Calculated properties

LAK run on CsCl-type TmCd in Pm-3m finished: elastic constant C33 = 82.6 GPa, elastic constant C44 = 50.5 GPa, elastic constant C66 = 50.5 GPa
r²SCAN with HSE06 band edges run on zinc blende GaAs in F-43m, cubic, substitutional W on the Ga site finished: transition level above valence band (+1/0) = 0.88 eV, transition level below conduction band (+1/0) = 0.48 eV, transition level above valence band (0/-1) = 1.22 eV, transition level below conduction band (0/-1) = 0.14 eV
HSE06 hybrid DFT run on SrRuO3 in P63mc, at 10 GPa finished: volume = 12 Å³ per atom; vs observed: SrRuO3 (Pnma) at ambient pressure: volume = 12.08 Å³/atom (diffraction)
r²SCAN+rVV10 shifted to the HSE06 gap run on Rb2UGeTe4 in P2/m, monoclinic finished: refractive index at 589 nm (nearly perpendicular to the ab plane) = 2.71, refractive index at 589 nm (at 3° from a) = 3.48, refractive index at 589 nm (along b) = 3.70
r2SCAN meta-GGA run on VFe4Co in P4/mmm, tetragonal finished: wavelength (dip in reflectance) = 470 nm, reflectance (dip in reflectance) = 52 %
HSE06 hybrid DFT run on Sb3Al2PAs4 in R3m, rhombohedral finished: formation energy = -0.1 eV per atom
r²SCAN+rVV10 run on Sc2CF2 in P-3m1, trigonal finished: bulk modulus = 89 GPa
the study of doping limits (r²SCAN, against HSE06's band edges) run on LaGeSbO6 in P312, trigonal finished: n-type doping limit below the conduction-band bottom = 1.39 eV, p-type doping limit above the valence-band top = 2.37 eV
HSE06 hybrid DFT run on Sr3Ru2O7 in Ccce finished: electron effective mass = 3.80 electron masses
r2SCAN meta-GGA run on CaTiWO6 in P-31c, trigonal finished: electrons per atom (filled shells, Ti 3d) = 1.9, band centre from the valence band top (filled shells, Ti 3d) = -2.90 eV, electrons per atom (filled shells, W 5d) = 3.0, band centre from the valence band top (filled shells, W 5d) = -4.08 eV, electrons per atom (filled shells, O 2p) = 4.9, band centre from the valence band top (filled shells, O 2p) = -1.98 eV
r²SCAN+U run on Ruddlesden-Popper K3Cu2F7 finished: largest spin moment within a sphere = 0.80 μB
r2SCAN meta-GGA run on Hf3RuCu2 in P4/mmm finished: electrons per atom (filled shells, Hf 5d) = 3.1, band centre from the Fermi level (filled shells, Hf 5d) = -2.54 eV, electrons per atom (filled shells, Ru 4d) = 7.4, band centre from the Fermi level (filled shells, Ru 4d) = -2.96 eV, electrons per atom (filled shells, Cu 3d) = 9.6, band centre from the Fermi level (filled shells, Cu 3d) = -3.54 eV